Quantum ESPRESSO (PBE) run on 20 µm film of 4H-polytype BN doped to 4 × 10¹⁵ per cm³ finished: breakdown voltage = 8170 V, field required for an electron-initiated impact ionization coefficient of 10⁴/cm = 8.97 MV/cm, hole ionisation threshold energy = 7.05 eV
r2SCAN+rVV10 run on Cs2SrPbF6 (I4/m) finished: ΔEf = -3.2 eV/atom
r2SCAN run on GeHf2Ir (Amm2) finished: V/N = 18 A^3/atom
PBEsol run on Co7Mn (P4/mmm), +1% biaxial strain in the (001) plane finished: computed energy band gap = 0.0 eV
PBE+D3(BJ) run on BiSbTe3 (P21/m), 2D sheet, 2 layers finished: cleavage energy Ecl = 0.5 J/m2
r2SCAN run on LiNbWO6 (R3) finished: V/N = 12 A^3/atom [lab value: LiNbWO6 (P-421m): volume = 11.29 Å³/atom (diffraction)]
HSE06 run on alpha-SnO (P4/nmm) finished: computed energy band gap = 0.4 eV [lab value: band gap = 0.7 eV (indirect, optical absorption)]
PET-OMAD-S (machine-learned potential) run on ordered Rb0.5Na0.5Br (P4/mmm) (remark: doubtful: the cell and its end members may not have kept one structure) finished: mixing energy relative to NaBr and RbBr in the Fm-3m structure = 72.28 meV atom⁻¹
r2SCAN+rVV10 run on K4TiMn2Sb4 (I-42m) finished: ρ = 3.77 g cm⁻³, crystal binding energy relative to isolated atoms = 2.96 eV/atom
PET-MAD, harmonic (on a structure that the potential relaxed and DFT didn't) run on H2LiPt (R-3m) finished: frequency of the softest zone-centre optic mode with a machine-learning interatomic potential (negative when imaginary) = 286 1/cm, highest Γ-point phonon frequency without LO-TO splitting (machine-learning potential) = 2257 1/cm, MLIP-predicted frequency of the softest cell-doubling mode (negative for an unstable mode) = 62 1/cm, most negative phonon frequency (MLIP, 0 if no imaginary modes) = 0 1/cm, maximum phonon frequency (machine-learning potential) = 2257 1/cm, average vibrational frequency calculated with a machine-learned force field = 756 1/cm
r2SCAN+rVV10 run on HO6RbRu2 (Cm) finished: V/N = 15 A^3/atom
PBE run on Fe2NiPt (I-4m2) finished: computed energy band gap = 0.0 eV
PBE run on zinc-blende ZnS (F-43m) finished: computed energy band gap = 2.0 eV [lab value: band gap = 3.54 eV (sphalerite, 298 K)]
r2SCAN+rVV10 run on F6ScTl (R-3) finished: ΔEf = -3.1 eV/atom
r2SCAN run on KAu4Sn (Cmmm), no spin finished: V/N = 23 A^3/atom
PBEsol run on LaLi3 (Pm-3m) finished: ρ = 2.530 g cm⁻³, average distance from each atom to its closest neighbor = 3.334 Å, cell length a = 4.715 Å, average nearest-neighbor distance around La (CN = 12) = 3.334 Å, average nearest-neighbor distance around Li (CN = 12) = 3.334 Å